{"formula": "Ca4Al6CrO16", "sg": "I-4", "xc": "r2SCAN meta-GGA", "remark": "signs depend on the cell's orientation", "second-order nonlinear coefficient d31 [pm/V]": 0.93, "second-order nonlinear coefficient d14 [pm/V]": -0.15}
{"formula": "CsSrSiO3(OH)", "sg": "P21", "xc": "r2SCANh", "total (electronic + ionic) dielectric constant": 7}
{"formula": "Y3CrO6", "sg": "R-3", "case": "temperature: 600 K", "xc": "r2SCAN+U", "lattice thermal conductivity along the a axis [W/m·K]": 6.5, "κL along b [W/m·K]": 6.5, "κL,c [W/m·K]": 5.5}
{"formula": "YPd4CuIn2", "sg": "R-3m", "xc": "r2SCAN meta-GGA", "occupation n_4d per Y atom": 2.0, "yttrium 4d band centre (filled states only, Fermi level at zero) [eV]": -2.88, "occupation n_4d per Pd atom": 9.4, "palladium 4d band centre (filled states only, Fermi level at zero) [eV]": -3.18, "occupation n_3d per Cu atom": 9.8, "copper 3d band centre (filled states only, Fermi level at zero) [eV]": -2.35}
{"formula": "Ti4VGa5", "sg": "P4/mmm", "case": "(110) surface, 7.7 Å film", "xc": "HSE06 hybrid DFT", "computed bandgap energy [eV]": 0.0}
{"formula": "RbVF4", "sg": "Cmmm", "xc": "r2SCAN+U", "electron effective mass me* along the b direction [mₑ]": 30}
{"formula": "CaLaPd4Si4", "sg": "P4/mmm", "xc": "r2SCAN meta-GGA", "modulus of rigidity (G) [GPa]": 52.5, "modulus of elasticity [GPa]": 138, "Poisson's coefficient ν": 0.31, "density [g/cm3]": 6.66, "bulk modulus [GPa]": 121, "universal anisotropy factor AU": 0.20}
{"formula": "Sr4SnN4", "sg": "P-1", "xc": "r2SCAN meta-GGA", "direction-averaged CLTE at 300 K (full QHA with r2SCAN) [ppm/°C]": 10.0, "degree of cancellation of the positive thermal expansivity contribution by negative-γ phonon modes at T = 300 K (r2SCAN meta-GGA) [%]": 0.00}
{"formula": "Cs3MgSn2Cl9", "sg": "P-3m1", "xc": "HSE06 hybrid DFT", "computed min. direct gap [eV]": 3.14, "computed fundamental gap including spin–orbit effects [eV]": 3.04, "computed Eg^dir (with SOC) [eV]": 3.05}
{"formula": "B3 BeS", "experiment": "band gap 5.5 eV", "xc": "GW (G0W0 from r2SCAN)", "computed bandgap energy [eV]": 4.9}
{"formula": "3R-MoTe2", "sg": "R3m", "experiment": "MoTe2 (P63/mmc): highest zone-centre phonon 290 cm⁻¹ (micro-Raman)", "xc": "r2SCAN+rVV10", "remark": "without LO-TO splitting", "top zone-centre optical mode [cm^-1]": 289}
{"formula": "CrHfTiO6", "sg": "P42nm", "xc": "r2SCAN+U", "electric field gradient (EFG) Vzz at chromium nuclei [×10²¹ V/m²]": -8.54, "ηQ(Cr)": 0.26, "magnitude of CQ(Cr) [MHz]": 31.0, "Cr NQR frequency ν_NQR (highest line) [MHz]": 15.7, "electric field gradient (EFG) Vzz at hafnium nuclei [×10²¹ V/m²]": 17.5, "ηQ(Hf)": 0.04}
{"formula": "LaPtRhGe2 (100)", "sg": "P4/nmm", "case": "8.5 Å thick film", "xc": "DFT (PBEsol)", "near-Fermi-level density of states (DOS, window half-width ≈ 0.2 eV) [states/eV per atom]": 0.651}
{"formula": "KCuPu2Cl8", "sg": "P-1", "xc": "r2SCAN+rVV10", "hole effective mass at 22° from the a axis [mₑ]": 13, "hole effective mass along a direction 10° from [110] [mₑ]": 28}
{"formula": "FeCr2Te4", "sg": "C2/m", "xc": "r2SCAN meta-GGA", "second-order elastic constant C44 [GPa]": 41.8, "second-order elastic constant C55 [GPa]": 31.8, "second-order elastic constant C66 [GPa]": 21.0, "second-order elastic constant C15 [GPa]": -14.3, "second-order elastic constant C25 [GPa]": 4.2, "second-order elastic constant C35 [GPa]": 0.4}
{"formula": "Y3MnNi8", "sg": "R3m", "xc": "r2SCAN meta-GGA", "highest magnetic moment on any atom [μ_B]": 3.55, "magnetization [T]": 0.34, "spin polarization ratio at the Fermi energy (absolute value) [%]": 41, "ferromagnetic stabilization energy relative to the lowest competing magnetic order [meV per magnetic atom]": 10}
{"formula": "Sc6GeSi2Se3", "sg": "C2/m", "xc": "r2SCAN meta-GGA", "occupation n_3d per Sc atom": 1.8, "scandium 3d band centre (filled states only, Fermi level at zero) [eV]": -2.31, "occupation n_4s per Ge atom": 1.5, "germanium 4s band centre (filled states only, Fermi level at zero) [eV]": -8.19, "occupation n_4p per Ge atom": 3.4, "germanium 4p band centre (filled states only, Fermi level at zero) [eV]": -1.67}
{"formula": "SnTe", "sg": "P3m1", "xc": "HSE06 hybrid DFT", "near-Fermi-level density of states (DOS, window half-width ≈ 0.2 eV) [states/eV per atom]": 0.073}
{"formula": "FePd6Cu5", "sg": "Cmmm", "xc": "r2SCAN meta-GGA", "occupation n_3d per Fe atom": 6.3, "iron 3d band centre (filled states only, Fermi level at zero) [eV]": -4.20, "occupation n_4d per Pd atom": 9.5, "palladium 4d band centre (filled states only, Fermi level at zero) [eV]": -2.90, "occupation n_3d per Cu atom": 9.8, "copper 3d band centre (filled states only, Fermi level at zero) [eV]": -2.16}
{"formula": "Ti0.51Al0.25La0.24O1.75 glass", "xc": "r2SCAN+rVV10", "remark": "a learned potential made the glass", "density [g/cm3]": 4.459, "modulus of elasticity [GPa]": 112.777, "average number of nearest neighbors per cation": 5.741, "bond length averaged over all bonds [Å]": 2.095, "formation energy relative to the pure elements [eV per atom]": -3.432}
{"formula": "Y4Mg3Fe", "sg": "P4/mmm", "xc": "r2SCAN meta-GGA", "E_hull [meV/atom]": 70, "cohesive energy [eV per atom]": 3.30, "density [g/cm3]": 3.85}
{"formula": "SrBON", "sg": "R-3c", "xc": "r2SCAN meta-GGA", "net magnetic moment μ [μB per atom]": 0.0}
{"formula": "Tl2Ti4O9", "sg": "P-1", "xc": "r2SCAN+rVV10", "computed bandgap energy [eV]": 2.9}
{"formula": "SrLa5In3", "sg": "P-62m", "xc": "r2SCAN meta-GGA", "electric field gradient (EFG) Vzz at strontium nuclei [×10²¹ V/m²]": 2.47, "ηQ(Sr)": 0.00, "magnitude of CQ(Sr) [MHz]": 18.2, "Sr NQR frequency ν_NQR (highest line) [MHz]": 3.04}
{"formula": "AgCu4In", "sg": "F-43m", "xc": "BEEF-vdW", "formation energy [eV per atom]": 0.0}
{"formula": "Sr6Y2Al4O15", "sg": "C2", "case": "lithium on the strontium site, under growth conditions most conducive to the defect, on the 2a site at (0, 0, 0)", "xc": "r2SCAN with HSE06 band edges", "remark": "further charges may be stable", "formation energy with the Fermi level at midgap [eV]": 0.28}
{"formula": "HfP2S6", "sg": "R3", "xc": "r2SCAN and r2SCAN+rVV10", "remark": "signs depend on the cell's orientation", "r22 (electronic contribution) [pm/V]": -0.68, "r41 (electronic contribution) [pm/V]": 0.00, "r33 (electronic contribution) [pm/V]": 0.16, "r11 (electronic contribution) [pm/V]": -0.03, "r51 (electronic contribution) [pm/V]": 0.09, "r13 (electronic contribution) [pm/V]": 0.06}
{"formula": "Ba3TiMoO8", "sg": "R3m", "xc": "r2SCAN shifted to the HSE06 gap", "n(E ⊥ c) at 589 nm": 1.98, "RI at 589 nm (along c)": 2.00}
{"formula": "Rb3LaDy2Te6", "sg": "C2/m", "xc": "HSE06 hybrid DFT", "remark": "4f levels left out", "computed min. direct gap [eV]": 2.60}
{"formula": "BaCaHgBi2", "sg": "Cmc21", "xc": "r2SCAN+rVV10", "solar absorptance of an opaque sample [%]": 55, "fraction of daylight transmitted by a 10-nm-thick film [%]": 21, "hyperbolic bandwidth [eV]": 0.00, "mean imaginary part of the interband dielectric function from 800 to 2500 nm": 4.8}
{"formula": "Mo2Si", "sg": "I4/mcm", "case": "(111) surface", "xc": "r2SCAN meta-GGA", "electron work function [eV]": 4.3}
{"formula": "Zr2FePdSb2", "sg": "I-42d", "xc": "r2SCAN shifted to the HSE06 gap", "n(E ⊥ c) at 589 nm": 6.23, "RI at 589 nm (along c)": 6.30}